{"formula": "hexagonal Ta2N", "sg": "#162", "case": "+0.75% biaxial strain in the (0001) plane", "xc": "DFT (r2SCAN)", "volume [Å³/atom]": 13.4}
{"formula": "cubic YZrZn4", "sg": "#216", "xc": "AM05", "volume [Å³/atom]": 17.2}
{"formula": "triclinic VBO4", "sg": "#2", "xc": "DFT (r2SCAN)", "volume [Å³/atom]": 11.8}
{"formula": "hexagonal AlTiS3", "sg": "#194", "xc": "r2SCAN+rVV10", "volume [Å³/atom]": 19.4}
{"formula": "GdGaO3", "sg": "R-3c", "xc": "DFT (r2SCAN)", "volume [Å³/atom]": 11.2}
{"formula": "tetragonal La2PrInSbAs2", "sg": "#129", "xc": "DFT (r2SCAN)", "volume [Å³/atom]": 30.4}
{"formula": "triclinic Sr2Ru3O10", "sg": "#1", "xc": "DFT (r2SCAN)", "volume [Å³/atom]": 15.1}
{"formula": "trigonal Cs3CeCu2Cl9", "sg": "#164", "xc": "r2SCAN+rVV10", "volume [Å³/atom]": 27.2}
{"formula": "beta-cristobalite SiO2", "sg": "#122", "case": "+4.5% biaxial strain in the (100) plane", "xc": "hybrid DFT (HSE06)", "remark": "doubtful", "volume [Å³/atom]": 17.2, "experiment": "unstrained SiO2 (P3221): volume 12.56 Å³/atom (298 K, diffraction)"}
{"formula": "monoclinic K2In2Te3", "sg": "#12", "xc": "r2SCAN+rVV10", "volume [Å³/atom]": 37.2}
{"formula": "orthorhombic Nb8Pd", "sg": "#69", "xc": "HISS", "volume [Å³/atom]": 17.4}
{"formula": "monoclinic Si3C2", "sg": "#8", "case": "-0.8% biaxial strain in the (001) plane", "xc": "DFT (r2SCAN)", "volume [Å³/atom]": 11.8}